Simulation summary

HSE gives Y2Cu2Te (P-6m2, hexagonal) a computed band gap of 0.0 eV.
HSE gives C8H10MnN12 (P-1) a computed band gap of 2.5 eV.
HSE gives a (100) film of Mo2RuNi (about 8 Å thick ({110} on the underlying tetragonal axes), with Cu for the outermost Ni) a computed band gap of 0.0 eV.
HSE gives Tl2MnAuBr6 (P1, triclinic) a computed band gap of 0.6 eV.
r2SCAN+U gives Sr4NiFe3O12 (Im-3m) a computed band gap of 0.0 eV.
DFT-LDA gives dipotassium diselenide (Cmce, orthorhombic) (remark: doubtful: it relaxed to a cell whose proportions differ from the given one's by over 8%) a computed band gap of 1.3 eV.
HSE gives orthorhombic ZnSb (Pbca) a computed band gap of 0.6 eV. Experiment gives it a band gap of 0.53 eV (orthorhombic Pbca).
r2SCAN+D3(BJ) predicts that Ti2AlN MAX phase (biaxial ε∥ = +1%, (0001) plane) has a computed band gap of 0.0 eV. Measurements on unstrained Ti2AlN (MAX phase, P63/mmc) find a band gap of 0 eV (a metal, no gap).
HSEsol+SOC gives NbPdSi (Pnma, orthorhombic) (biaxial ε∥ = -1.2%, (010) plane) a computed band gap of 0.0 eV.
HSEsol gives Ti3N (Cmmm) a computed band gap of 0.0 eV.
GW (G₀W₀@r2SCAN) predicts that chalcopyrite MgSiP2 (I-42d) (start: r²SCAN) has a computed band gap of 2.3 eV. Experimentally, it has a band gap of 2.34 eV (chalcopyrite, UV-vis-NIR transmittance).
HSE gives Sc2InAlN4 (C2/m, monoclinic) a computed band gap of 2.8 eV.
HSE predicts that C8H12CdN6O4S2 (P21/c, monoclinic) has a computed band gap of 4.0 eV.
r2SCAN+rVV10 gives Mo4Te5Se3 (R3m, rhombohedral) a computed band gap of 0.9 eV.
HSE predicts that CH3NdO7S (P43, tetragonal) (remark: 4f levels left out) has a computed band gap of 6.4 eV.
HSE12 predicts that BaBi2O4 (R-3m, rhombohedral) has a computed band gap of 2.3 eV.
HSE gives TaPt3Zn2 (P4/mmm, tetragonal) (lattice parameters set to VPt3Zn2 values) a computed band gap of 0.0 eV.
HSE predicts that Fe3(PO4)2(OH)2 (P21/c, monoclinic) has a computed band gap of 1.8 eV.
GGA-PBEsol predicts that Na4BrCl3 (Amm2) has a computed band gap of 4.4 eV.
HSE predicts that LiCrGeO4 (Imma, orthorhombic) has a computed band gap of 4.5 eV.
HSE predicts that strontium indium oxide (Fd-3m, cubic) has a computed band gap of 3.3 eV. When SrIn2O4 (tunnel structure, Pnma) is measured, the band gap is 3.6 eV.
rVV10 gives C8H2Br4O4 (C2/m, monoclinic) a computed band gap of 3.0 eV.
GGA-PBEsol predicts that ReSTe (P-6m2) has a computed band gap of 0.0 eV.
r²SCAN predicts that La4O5Te (I-4) has a computed band gap of 2.3 eV.
r²SCAN gives BaPdGa (Pbcm) a computed band gap of 0.0 eV.
HSE gives Ba4SbTe2I (P2/m, monoclinic) a computed band gap of 0.9 eV.
r²SCAN gives ZrCu6Al6 (Immm, orthorhombic) a computed band gap of 0.0 eV.
HSE06+D3 gives Bi3InTe6 (R3m, rhombohedral) (remark: without spin-orbit coupling) a computed band gap of 0.2 eV.
r2SCAN+D3(BJ)-ATM predicts that CsRb2Bi3Te2SSe3 (Cm, monoclinic) has a computed band gap of 1.4 eV.
r2SCAN+rVV10 gives TiMo2Sb3Te4 (Fmm2, orthorhombic) a computed band gap of 0.5 eV.
PBE0 predicts that cobalt(II) niobate (C2/m, monoclinic) has a computed band gap of 4.9 eV.
N12-SX predicts that BaAg2Br8 (I422, tetragonal) has a computed band gap of 0.0 eV.